Simulation summary

Calculations on Y2PdGe3 (Pmm2) with r2SCAN yield a ρλ along the worst axis of 32.0 ×10⁻¹⁶ Ω m².

Calculations on Hf5Al11 (P4mm) with r2SCAN yield a D(EF) of 0.32 per eV per atom.

Calculations on CsSbH2Br8 (P-1) with r2SCAN yield a band gap Eg neglecting spin-orbit coupling (r2SCAN) of 1.31 eV.

With r2SCAN, we obtain for LaRh2PdB (P4/mmm) a principal component of the electric field gradient at the lanthanum site of -0.50 ×10²¹ V/m², a quadrupole asymmetry parameter for lanthanum of 0.00, a La NQCC (absolute value) of 2.51 MHz, a La NQR frequency ν_NQR (highest line) of 0.538 MHz, a principal component of the electric field gradient at the rhodium site of -4.71 ×10²¹ V/m² and a quadrupole asymmetry parameter for rhodium of 0.81.

With r2SCAN+rVV10 with HSE06 band edges, we obtain for tetragonal Ti5Se4(110)/trigonal lanthanum oxyselenide (0001) (remark: this method failed a lab check: a barrier's change between two metals on one substrate) an n-SBH of 0.935 eV and a p-SBH of 2.33 eV.

With MS2, we obtain for MoNi2 (Fd-3m) an E_f of 0.0 eV atom⁻¹.

With r2SCAN+rVV10, we obtain for TaTcS4 (Pm) a Tc NQCC (absolute value) of 35.0 MHz and a Tc NQR frequency ν_NQR (highest line) of 5.83 MHz.

With r2SCAN+rVV10, we obtain for a titanium nitride (001) coating on Ti-ended Ti2GaC(0001) (211 MAX structure) an interfacial cleavage energy of 2.95 J m-2, a work of adhesion Wad (at most 2γ_metal) of 2.95 J m-2, a Young's contact angle of 49 deg and an interface spacing of 2.11 Å.

Calculations on ordered CaGa0.5Al0.5 (Cmcm) with r2SCAN yield a Ga NQCC (absolute value) of 22.0 MHz, a Ga NQR frequency ν_NQR (highest line) of 11.4 MHz, a principal component of the electric field gradient at the aluminum site of -0.81 ×10²¹ V/m², a quadrupole asymmetry parameter for aluminum of 0.74, an Al NQCC (absolute value) of 2.88 MHz and an Al NQR frequency ν_NQR (highest line) of 0.796 MHz.

With rVV10, we obtain for C2H12F6N6Ti (C2/m) (+1.2% biaxial strain in the (001) plane) a calculated direct band gap of 2.617 eV.

Calculations on Ba2Mg3GaGe4 (P-4m2) with r2SCAN yield a principal component of the electric field gradient at the barium site of -1.90 ×10²¹ V/m², a quadrupole asymmetry parameter for barium of 0.89, a Ba NQCC (absolute value) of 10.8 MHz, a Ba NQR frequency ν_NQR (highest line) of 6.08 MHz, a principal component of the electric field gradient at the gallium site of -1.44 ×10²¹ V/m² and a quadrupole asymmetry parameter for gallium of 0.00.

Calculations on La6Mg5Sn (Cmmm) with r2SCAN yield a lanthanum 5d density of states at the Fermi energy per eV per lanthanum atom of 1.47, a lanthanum 4f density of states at the Fermi energy per eV per lanthanum atom of 0.12, a tin 5s density of states at the Fermi energy per eV per tin atom of 0.029 and a tin 5p density of states at the Fermi energy per eV per tin atom of 0.50.

With HSE06 + spin-orbit coupling, we obtain for p-type carriers in Ba3BN3 (P4/mmm) a thermoelectric power at 600 K and a carrier density of 1e+18 cm⁻³ of 661 uV/K, a thermoelectric power at 600 K and a carrier density of 1e+19 cm⁻³ of 464 uV/K, a thermoelectric power at 600 K and a carrier density of 1e+20 cm⁻³ of 280 uV/K and a thermoelectric power at 600 K and a carrier density of 1e+21 cm⁻³ of 145 uV/K.

Measurements on As2O3 (phase not stated) find a formation enthalpy of -157 kcal/mol (298 K). With r2SCAN+rVV10, we obtain for As2O3 (P21) an E_f of -1.3 eV atom⁻¹.

With r2SCAN+rVV10, we obtain for the (100) surface of Mg2SnSe4 (Pnma) (ending in Mg over 2 Se) an energy of filled surface states above the top of the valence band of 0.29 eV and an isotropic part of the surface stress tensor (positive for tension) of -0.9 N/m.

With r2SCAN, we obtain for WNi14Ge (P4/mmm) a D(EF) of 1.13 per eV per atom.

With r2SCAN, we obtain for BaGaB4O8(OH)·H2O (P-1) a me* at 20° from the ab-plane normal of 0.52 m0, an electron eff. mass (21° off the (100) normal) of 0.56 m0 and an electron effective mass at 20° from the b axis of 0.62 m0.

With PBEsol, we obtain for ScTiFe4 (F-43m) (remark: doubtful) a lowest q = 0 optical phonon frequency ν_opt (minus sign if imaginary) of 191.4 cm^-1.

Calculations on ordered BaTe0.8Se0.2 (Immm) with r2SCAN+rVV10 yield an rms displacement u_rms of Ba along [100] at T = 298 K of 0.110 Å, an rms vibrational amplitude of Ba in the b direction at 298 K of 0.115 Å, a u_rms,∥c(Ba, 298 K) of 0.111 Å, an rms displacement u_rms of Te along [100] at T = 298 K of 0.112 Å, an rms vibrational amplitude of Te in the b direction at 298 K of 0.111 Å and a u_rms,∥c(Te, 298 K) of 0.111 Å.

Calculations on Zr6MnSi2 (P-62m) with r2SCAN yield an optical absorption per unit volume of a small spherical particle in water between 400 and 700 nm of 15 μm²/μm³ and an optical absorption per unit volume of a small spherical particle in water between 700 and 1350 nm of 4.8 μm²/μm³.

With r2SCAN+rVV10 with HSE06 band edges, we obtain for a C-site vacancy in C8H8O2 (P21/c) (4e (0.16, 0.02, 0.38)) an unpaired electron number in the q = +1 state of 1 and an unpaired electron number in the q = 0 state of 0.00.

In experiments on unstrained Cu2ZnSiS4 (Pmn21), the volume is 18.26 Å³/atom (296 K, diffraction). Calculations on orthorhombic Cu2ZnSiS4 (-0.75% (001) biaxial strain) with PET-MAD-S 1.6 (machine-learned potential) yield a V/N of 18 Å^3/atom.

Calculations on a (110)-oriented cubic Na3SbSe4 surface (I-43m) with r2SCAN+rVV10 yield a surface IP of 4.7 eV.

With r2SCAN with HSE06 band edges, we obtain for the lanthanum/gallium phosphide (001) interface (remark: this method failed a lab check: a barrier's change between two contacts on one III–V crystal; this method failed a lab check: a barrier's change between two nitrides or other such compounds on Si or Ge) an n-SBH of 0.77 eV and a p-SBH of 1.47 eV.

Calculations on Ba3Al10GeO20 (C2/m) with r2SCAN yield a number of 5p electrons per barium atom in filled states of 5.9, a Ba 5p-band center vs. VBM (occupied states) of -10.03 eV, a number of 3p electrons per aluminum atom in filled states of 0.7, an Al 3p-band center vs. VBM (occupied states) of -3.25 eV, a number of 4s electrons per germanium atom in filled states of 0.6 and a Ge 4s-band center vs. VBM (occupied states) of -7.16 eV.

Calculations on orthorhombic ZnAs with r2SCAN yield a bulk modulus B of 73 GPa.

Calculations on AlAsO4 (C2221) (-1% (001) biaxial strain) with PBEsol yield an electron effective mass m* of 0.55 m0.

With r2SCAN, we obtain for NbNiGe (Pnma) a G-modulus of 78 GPa and a Young's modulus of elasticity of 208 GPa.

With r2SCAN+U, we obtain for MnGa2MoO6 (C2/c) an rms displacement u_rms of Mo along [100] at T = 298 K of 0.064 Å, an rms vibrational amplitude of Mo in the b direction at 298 K of 0.059 Å, a u_rms,∥c(Mo, 298 K) of 0.058 Å, an rms displacement u_rms of O along [100] at T = 298 K of 0.085 Å, an rms vibrational amplitude of O in the b direction at 298 K of 0.081 Å and a u_rms,∥c(O, 298 K) of 0.077 Å.

Calculations on CaRhIn (P-62m) with r2SCAN yield a principal component of the electric field gradient at the calcium site of -1.06 ×10²¹ V/m², a quadrupole asymmetry parameter for calcium of 0.15, a Ca NQCC (absolute value) of 1.05 MHz, a Ca NQR frequency ν_NQR (highest line) of 0.224 MHz, a principal component of the electric field gradient at the indium site of -2.14 ×10²¹ V/m² and a quadrupole asymmetry parameter for indium of 0.28.

With r2SCAN, we obtain for MgHg4S4Se (R3m) (-0.8% (0001) biaxial strain) a lowest q = 0 optical phonon frequency ν_opt (minus sign if imaginary) of 18.11 cm^-1.

With HSE06, we obtain for B1 MgSe (strained +1.8% in shear between [110] and [001]) (remark: without LO-TO splitting) a highest Γ-point phonon frequency of 182 cm^-1.